Calculated properties

rock-salt SrS (Fm-3m) | r2SCAN+D3 | volume 27.1 Å³ per atom [measured: volume = 27.14 Å³/atom (diffraction)]
CsCuTcBr6 (P312) | r2SCAN+rVV10 | volume 34.5 Å³ per atom
orthorhombic Ca3BCNBr2 (Pnma) | r²SCAN | volume 20.1 Å³ per atom
Ba2SrUO6 (P21/c) | r²SCAN | volume 17.4 Å³ per atom
cubic ZrNi4In (F-43m) | r2SCAN+rVV10 | volume 13.4 Å³ per atom
tetragonal Li2MgTiS4 (I-4) | PET-MAD-S 1.6 (machine-learned potential) | volume 21.5 Å³ per atom
tetragonal BaAl2NbO6 (I-42m), at 4 GPa | CHGNet 0.3.0 (machine-learned potential) | volume 10.9 Å³ per atom
CsBe2SbBr8 (R-3) | r2SCAN+rVV10 | volume 29.7 Å³ per atom